First-principles data

| Crystal | Symmetry | Case | Theory | Result | observed |
|---|---|---|---|---|---|
| B₂CTe | - | atomically thin sheet, bilayer, one layer rotated by 180°, B directly above B | rev-vdW-DF2 | electronic DOS in a window of about ±0.2 eV centered on the Fermi energy 0.216 states/eV per atom; adhesion energy between the two layers 0.627 J/m^2 | - |
| Cu₂Sc | No. 139 | - | PBE | electronic DOS in a window of about ±0.2 eV centered on the Fermi energy 0.398 states/eV per atom; mean magnitude of the group velocity on the Fermi surface 4.954 10⁵ m/s | - |
| cubic tantalum carbide | - | pressure: 2.5 GPa | PBEsol | electronic DOS in a window of about ±0.2 eV centered on the Fermi energy 0.308 states/eV per atom; mean magnitude of the group velocity on the Fermi surface 9.712 10⁵ m/s; arithmetic mean of the Voigt and Reuss shear moduli 235.3 GPa; Young's modulus E in the Hill approximation 578.8 GPa; single-crystal elastic constant C11 804.9 GPa; single-crystal elastic constant C12 133.6 GPa | TaC (B1, Fm-3m) at ambient pressure: shear modulus 220 GPa (300 K), C11 595 GPa (single crystal, ultrasonics), C12 150 GPa (single crystal, neutron data); TaC (Fm-3m) at ambient pressure: Young's modulus 560 GPa |
| TiSnHfN₃ | No. 107 | - | r²SCAN+SOC | electronic DOS in a window of about ±0.2 eV centered on the Fermi energy 0.344 states/eV per atom | - |
| dhcp aluminum | - | - | PBE | electronic DOS in a window of about ±0.2 eV centered on the Fermi energy 0.406 states/eV per atom | - |
| WNbCN | No. 156 | - | PBEsol | electronic DOS in a window of about ±0.2 eV centered on the Fermi energy 0.139 states/eV per atom; ħω_p (directional average) 2.087 eV; in-plane Drude plasma frequency 2.251 eV; Drude plasma frequency for light polarized along c 1.712 eV; bulk resistivity × MFP, directional mean 41.66 10⁻¹⁶ Ω m²; ρ0λ within the basal plane 37.13 10⁻¹⁶ Ω m² | - |
| B2 MgY | Pm-3m | - | r2SCAN | electronic DOS in a window of about ±0.2 eV centered on the Fermi energy 1.149 states/eV per atom; mean magnitude of the group velocity on the Fermi surface 3.532 10⁵ m/s; ħω_p (directional average) 4.171 eV; bulk resistivity × MFP, directional mean 11.72 10⁻¹⁶ Ω m² | - |
| VW₂N₃ | No. 187 | fixed Nb₂VN₃ cell | r2SCAN | electronic DOS in a window of about ±0.2 eV centered on the Fermi energy 0.526 states/eV per atom | - |
| hexagonal rhenium diboride | - | +0.5% axial strain in the [0001] direction | WC | electronic DOS in a window of about ±0.2 eV centered on the Fermi energy 0.215 states/eV per atom | - |
| Pt (platinum) | No. 225 | +1.5% equibiaxial strain in (001) | PBE | electronic DOS in a window of about ±0.2 eV centered on the Fermi energy 1.888 states/eV per atom; mean magnitude of the group velocity on the Fermi surface 4.005 10⁵ m/s; ħω_p (directional average) 8.457 eV; in-plane Drude plasma frequency 8.438 eV; Drude plasma frequency for light polarized along c 8.496 eV; bulk resistivity × MFP, directional mean 3.655 10⁻¹⁶ Ω m² | unstrained Pt (Fm-3m): plasma energy 6.6 eV (300 K, infrared Drude fit), plasma energy 5.15 eV (Drude fit by eye to infrared optical constants) |
| Rh | Fm-3m | at 10 GPa | PBEsol | electronic DOS in a window of about ±0.2 eV centered on the Fermi energy 1.204 states/eV per atom; mean magnitude of the group velocity on the Fermi surface 6.451 10⁵ m/s; arithmetic mean of the Voigt and Reuss shear moduli 195.0 GPa; Young's modulus E in the Hill approximation 492.7 GPa; single-crystal elastic constant C11 539.4 GPa; single-crystal elastic constant C12 251.6 GPa | Rh (Fm-3m) at ambient pressure: shear modulus 149.19 GPa (298 K, average of experimental values), Young's modulus 379 GPa (293 K, low reliability), C11 413 GPa (single crystal), C12 193.5 GPa (single crystal, 300 K) |
| (112̄0)-oriented LuMg surface | No. 187 | 8.2 Å thick film | PBEsol | electronic DOS in a window of about ±0.2 eV centered on the Fermi energy 1.559 states/eV per atom | - |